Calculated properties

When Cs3Np2Cl9 (space group R-3c) is calculated with r²SCAN+U, the energy of formation is -2.39 eV per atom. We ran r²SCAN+rVV10 on MgBe<sub>2</sub>Te<sub>3</sub> (space group #9) and found that its energy of formation is -0.61 eV per atom. We ran DFT (r2SCAN) on RbKAgO(NO<sub>3</sub>) (space group #29) (spin-unpolarized) and found that its energy of formation is -0.93 eV per atom. We ran r²SCAN+rVV10 on K<sub>3</sub>ZrS<sub>3</sub> (space group #12) and found that its energy of formation is -1.52 eV per atom. When Fe<sub>3</sub>NiN (space group #63) is calculated with DFT (r2SCAN), the energy of formation is -0.02 eV per atom. We ran r²SCAN+rVV10 on C<sub>8</sub>H<sub>4</sub>O<sub>4</sub>Sn (space group #5) and found that its energy of formation is -0.49 eV per atom. When Li2ScOsO6 (space group P21/c) is calculated with DFT (r2SCAN), the energy of formation is -2.10 eV per atom. When Ruddlesden-Popper Sr<sub>2</sub>TiO<sub>4</sub> (space group #139) is calculated with BEEF-vdW, with its ensemble's spread, the energy of formation is -3.11 eV per atom. When it is measured, the formation enthalpy is -2288 kJ/mol, or -3.387 eV/atom (298 K, Kubaschewski's thermochemical tables). When Co<sub>4</sub>SiGe (space group #31) is calculated with PET-OMat-S (machine-learned potential), the energy of formation is -0.30 eV per atom. When Mg3Zr4N7 (space group Cmmm) is calculated with DFT (PBEsol), the energy of formation is -1.57 eV per atom. When CaVN<sub>2</sub> (space group #166) is calculated with DFT (PBEsol), the energy of formation is -1.13 eV per atom. When Rb<sub>2</sub>MgCl<sub>2</sub>Br<sub>2</sub> (space group #139) is calculated with hybrid DFT (HSE06), the energy of formation is -1.97 eV per atom. We ran DFT-LDA on LaTaSbO (space group P4/nmm) and found that its energy of formation is -1.85 eV per atom. When CsSbI6 (space group R-3m) is calculated with hybrid DFT (HSE06), the energy of formation is -0.61 eV per atom. We ran r²SCAN+U on ZnMoF6 (space group P-31c) and found that its energy of formation is -2.68 eV per atom. When BaLa<sub>5</sub>S<sub>6</sub> (space group #12) is calculated with r²SCAN+rVV10, the energy of formation is -2.43 eV per atom. When In4AlP3Bi2 (space group I-4m2) is calculated with DFT (PBEsol), the energy of formation is -0.04 eV per atom. We ran WC on Ba4Te3Se (space group Im-3m) (remark: doubtful: it includes the strain energy of another functional's geometry) and found that its energy of formation is -1.70 eV per atom. When Pd2InSn2 (space group Pmmn) is calculated with DFT (r2SCAN), the energy of formation is -0.40 eV per atom. When Pb<sub>2</sub>Zn<sub>2</sub>SeTe<sub>3</sub> (space group #115) is calculated with LAK, the energy of formation is -0.46 eV per atom. When C<sub>14</sub>H<sub>16</sub>O<sub>4</sub>Se (space group #15) is calculated with r²SCAN+rVV10, the energy of formation is -0.25 eV per atom. When BAlIn<sub>2</sub>N<sub>3</sub>P (space group #38) is calculated with PBEsol+D3(BJ) (remark: doubtful: it includes the strain energy of another functional's geometry), the energy of formation is -0.36 eV per atom. When SrMg<sub>5</sub>Au<sub>2</sub> (space group #71) is calculated with DFT (r2SCAN), the energy of formation is -0.46 eV per atom. We ran DFT (r2SCAN) on Mn<sub>3</sub>Pt<sub>4</sub>Al (space group #139) and found that its energy of formation is -0.83 eV per atom. When Li<sub>5</sub>CrBr<sub>2</sub>Cl<sub>6</sub> (space group #65) is calculated with r²SCAN+U, the energy of formation is -1.78 eV per atom. When AgMnInS<sub>3</sub> (space group #1) is calculated with PET-OMat-S (machine-learned potential), the energy of formation is -0.48 eV per atom. We ran DFT (r2SCAN) on MgZr3Rh4 (space group R-3m) and found that its energy of formation is -0.82 eV per atom. We ran r²SCAN+U+rVV10 on TiCrF8 (space group P2_1, no. 4) and found that its energy of formation is -3.09 eV per atom. We ran PET-OMat-S (machine-learned potential) on Al2Ge2Te7 (space group C2/m) and found that its energy of formation is -0.06 eV per atom. We ran PET-OMat-S (machine-learned potential) on Mg<sub>2</sub>Hg<sub>4</sub>Se<sub>5</sub>S (space group #1) and found that its energy of formation is -0.53 eV per atom. When Sc<sub>8</sub>PTe<sub>3</sub>Se<sub>3</sub> (space group #166) is calculated with DFT (r2SCAN), the energy of formation is -1.45 eV per atom. We ran r²SCANh on Ag<sub>2</sub>SiS<sub>3</sub> (space group #14) and found that its energy of formation is -0.50 eV per atom.